Computed values

monoclinic Ge₃VCl₉ in Cc by r2SCAN+U+rVV10 => saturation magnetic polarisation Js 0.068 T
triclinic EuY₂Si₃O₁₀ in P1̄ by DFT (r2SCAN) => saturation magnetic polarisation Js 0.40 T
Fe5NiPt4 in Pmmm by DFT (r2SCAN) => saturation magnetic polarisation Js 1.56 T, spin polarization ratio at the Fermi level -59 %
Sc3TiFe8 in R3m by DFT (r2SCAN) => saturation magnetic polarisation Js 0.92 T, spin polarization ratio at the Fermi level 47 %
MnAg2Zn4 in Cmmm by DFT (r2SCAN) => saturation magnetic polarisation Js 0.42 T, spin polarization ratio at the Fermi level -20 %
cubic TaFe₄Cu in F4̄3m by DFT (r2SCAN) => saturation magnetic polarisation Js 1.17 T, spin polarization ratio at the Fermi level -58 %
monoclinic Pu₄PI₅ in C2/m by r2SCAN+rVV10 => saturation magnetic polarisation Js 0.80 T
orthorhombic SrCuMn₂Se₄ in Cmcm by DFT (r2SCAN) => saturation magnetic polarisation Js 0.60 T, spin polarization ratio at the Fermi level 99 %
hexagonal Rb₃V₂Cl₉ in P6₃/mmc by r2SCAN+U+rVV10 => saturation magnetic polarisation Js 0.13 T
tetragonal La₂Cr₂Si₂C in I4/mmm by r2SCAN+rVV10 => saturation magnetic polarisation Js 0.19 T, spin polarization ratio at the Fermi level -41 %
cubic Mn₂RhSn by DFT (r2SCAN) => saturation magnetic polarisation Js 0.050 T, spin polarization ratio at the Fermi level -21 % [observed: Mn2RhSn (inverse tetragonal Heusler, I-4m2): saturation moment per atom = 0.4925 μB (1.8 K, SQUID magnetometry)]
monoclinic Ce₅AcN₆ in C2/m by DFT (r2SCAN) => saturation magnetic polarisation Js 0.20 T, spin polarization ratio at the Fermi level 72 %
MnNi15Sb4 in P4/mmm by DFT (r2SCAN) => saturation magnetic polarisation Js 0.32 T, spin polarization ratio at the Fermi level 14 %
triclinic C₁₈H₂₂CuN₄O₈ in P1̄ by r2SCAN+rVV10 => saturation magnetic polarisation Js 0.026 T
tetragonal CrNi₆Sn in P4/mmm by DFT (r2SCAN) => saturation magnetic polarisation Js 0.27 T, spin polarization ratio at the Fermi level 47 %
rhombohedral Na₃CeBr₆ in R3 by r2SCAN+U => saturation magnetic polarisation Js 0.036 T
hexagonal CaLaGe in P6̄2m by DFT (r2SCAN) => saturation magnetic polarisation Js 0.13 T, spin polarization ratio at the Fermi level 93 %
rhombohedral Fr₃Be₂F₈ in R3̄m by DFT (r2SCAN) => saturation magnetic polarisation Js 0.046 T, spin polarization ratio at the Fermi level -100 %
tetragonal NpTe₂ in P4/nmm by r2SCAN+rVV10 => saturation magnetic polarisation Js 0.52 T, spin polarization ratio at the Fermi level 25 %
trigonal RbV₃Cl₁₂ in P3̄ by r2SCAN+U+rVV10 => saturation magnetic polarisation Js 0.093 T, spin polarization ratio at the Fermi level 100 %
tetragonal Mn₄Ni₁₅Sb in P4/mmm by DFT (r2SCAN) => saturation magnetic polarisation Js 1.17 T, spin polarization ratio at the Fermi level -24 %
tetragonal ordered VMn₂Ge₀.₅Si₀.₅ in P4/mmm by DFT (r2SCAN) => saturation magnetic polarisation Js 1.05 T, spin polarization ratio at the Fermi level 26 %
orthorhombic CeIr₂B₂ in Fddd by DFT (r2SCAN) => saturation magnetic polarisation Js 0.17 T, spin polarization ratio at the Fermi level 29 %
Cs2Pd2NpTe4 in C2/m by r2SCAN+rVV10 => saturation magnetic polarisation Js 0.12 T, spin polarization ratio at the Fermi level 34 %